RbSnCl2F [P21/m] by r2SCAN+rVV10 → calculated lowest direct energy gap with spin–orbit effects 3.63 eV
Ba₂Ni₇P₄ [Pmn2₁, no. 31] by r2SCAN → formation energy per atom -0.70 eV atom⁻¹
GaP₃O₉ [P2₁/c, no. 14], (011) face, outermost layer half a layer of Ga₂O₆, subsurface P by r2SCAN → position of filled surface states above the valence band edge 1.92 eV, empty surface state depth below EC 2.83 eV, isotropic part of the surface stress tensor (positive for tension) 1.0 N/m
SnGeSi2O8 [Pm] by MACE-MPA-0 (machine-learned potential) → bulk modulus 228 GPa
CeHf₇O₁₆ [P-1, no. 2] by r2SCAN → mean atomic volume 11.9 A^3/atom
MnCo₃P₄ [Pm, no. 6] by r2SCAN → magnetization M 0.07 μB/atom
BaIr₂Si₉ [C2/c, no. 15], (010) face, outermost layer half a layer of Si, subsurface Ba by r2SCAN → calculated Eg(surface) 0.00 eV
Ti₃VMo [C2/m, no. 12] by r2SCAN → 3d-projected local density of states at the Fermi level per eV per titanium atom 1.07, 3d-projected local density of states at the Fermi level per eV per vanadium atom 0.82, 4d-projected local density of states at the Fermi level per eV per molybdenum atom 0.64
TlPt₂Se₃ [P-3m1, no. 164], H at an interstitial site (Hᵢ) by r2SCAN with HSE06 band edges → N_unpaired (q = +1) 0.00, N_unpaired (q = 0) 1
Hf₅TiN₆ [C2/m, no. 12] by r2SCAN → shear modulus G 166 GPa, Young's modulus 416 GPa, Poisson's ratio 0.25, volumetric mass density 12.5 g/cc, incompressibility K 278 GPa, Ranganathan–Ostoja-Starzewski anisotropy index 0.40
ZnBeSe₂ [I-42d, no. 122], missing Be atom (V_Be) by HSE06 (remark: further charges may be stable) → (2−/−) defect level above the top of the valence band 1.08 eV, (2−/−) defect level below the bottom of the conduction band 2.53 eV
VWCoIr [Pmmm, no. 47] by r2SCAN → mean atomic volume 13.3 A^3/atom
Ir₃RhCo₄Al₈ [P4/mmm, no. 123] by r2SCAN (remark: doubtful) → formation energy per atom -0.84 eV atom⁻¹
C₁₇H₁₆O [P2₁, no. 4] by r2SCAN+rVV10 shifted to the HSE06 gap → E_onset (direct absorption, α = 1/μm) 4.17 eV, calculated absorption edge offset above Eg 0.04 eV, E_onset (direct absorption, α = 10/μm) 4.22 eV, linear absorption coefficient (direct transitions, 589 nm) 0.00 per μm, ideal solar cell efficiency for a 0.5 μm thick absorber with direct absorption only 0.0 %
Ca₂ZnRhO₆ [C2/m, no. 12] by r2SCAN → stiffness coefficient c46 -3.9 GPa
Pb2SnS2Te [P-3m1], at 4 GPa by PBEsol → lowest q = 0 optical phonon frequency ν_opt (minus sign if imaginary) 57.15 1/cm
Ra₂MgAs₂ [Ibam, no. 72] by r2SCAN+rVV10 → E_hull 0.0 meV per atom, cohesive energy Ec 3.42 eV atom⁻¹, volumetric mass density 6.15 g/cc, ΔHf (incl. SOC) -1.166 eV atom⁻¹
VCr₂Ru₅ [Fmm2, no. 42] by r2SCAN → magnetization M 0.00 μB/atom
CoIr [P3m1] by PBEsol+SOC → magnetization M 0.80 μB/atom
Zn₂CoTa₂O₈ [C2/c, no. 15] by r2SCAN+U → hole eff. mass (4° from c) 4.1 m_0, hole effective mass along the b axis 4.8 m_0, hole effective mass at 4° from the normal to the bc plane 32 m_0
Zn₂ScSn [P4/mmm, no. 123] by r2SCAN → near-Fermi-level density of states (DOS, window half-width ≈ 0.2 eV) 0.273 states/eV per atom, mean Fermi velocity ⟨vF⟩ 8.764 10⁵ m/s, directionally averaged bare plasma frequency 5.576 eV, intraband plasma frequency ωp (E ∥ ab) 5.654 eV, intraband plasma frequency ωp (E ∥ c) 5.416 eV, ρ × λ (directional average) 14.63 10⁻¹⁶ Ω m²
NaAsSe₂ [R-3m, no. 166] by PBEsol (remark: doubtful) → low-frequency dielectric constant 65.9
CsNaThO₃ [P2₁/m, no. 11] by r2SCAN shifted to the HSE06 gap → principal index of refraction at λ = 589 nm with vibration direction 26° from c 1.75, n(589 nm) at 44° from the a axis 1.79, real part of the refractive index for E ∥ b at 589 nm 1.82
Fe₂PtCoNi₄ [P4/mmm, no. 123] by LDA → formation energy per atom -0.07 eV atom⁻¹
cubic VH₂(111)/orthorhombic Sr₂Ge(001) interface by r2SCAN+rVV10 (remark: this method failed a lab check: work of separation) → W_sep 1.04 J m⁻²
Y₂Zr₄Al₃N₃ [C2/c, no. 15] by r2SCAN → number of 2p electrons per nitrogen atom in filled states 4.0, DOS-weighted average of E − EF over occupied N 2p states -4.85 eV
Ce₂ThO₆ [Immm, no. 71] by r2SCAN → depth of the hole polaron level 0.70 eV, hole self-trapping energy 0.15 eV
CuInZrSe₃ [Cmcm, no. 63] by r2SCAN + SOC (remark: The undoped crystal's own electrons and holes change the coefficient by 10 μV/K or more up to 10¹⁹ per cm³ at 600 K and up to 10²⁰ at 900 K, and the second set's often at heavier doping and lower temperature too. Those values hang on the gap, and on giving electrons and holes the same relaxation time. r2SCAN usually makes a gap too narrow. HSE06 gives these bands a gap of 0.78 eV) → intrinsic Seebeck coefficient at 300 K 49 μV K⁻¹, intrinsic Seebeck coefficient at 600 K -10 μV K⁻¹, intrinsic Seebeck coefficient at 900 K -15 μV K⁻¹
Mo₂SSe₂Te [R3m, no. 160], -2.4% equibiaxial strain in (0001) by rVV10 → lowest q = 0 optical phonon frequency ν_opt (minus sign if imaginary) 25.10 1/cm
body-centered cubic Ag₃PO₄, +2.25% equibiaxial strain in (001) by PBEsol → E_onset (α = 10 μm⁻¹) 3.347 eV, reflectance at 589 nm 15.50 %, refractive index at 589 nm 2.277, 589 nm extinction coefficient 0.199, refractive index at 193 nm 1.814, 193 nm extinction coefficient 0.931 [lab value: unstrained Ag3PO4 (P-43n): refractive index = 1.975 (powder, at 589 nm, grain immersion in index oils)]
LiCa₂MnH₆ [Fm-3m, no. 225] by r2SCAN → mean atomic volume 9.0 A^3/atom
1T-VS₂ [P-3m1, no. 164] by r2SCAN+rVV10 → magnetization M 0.33 μB/atom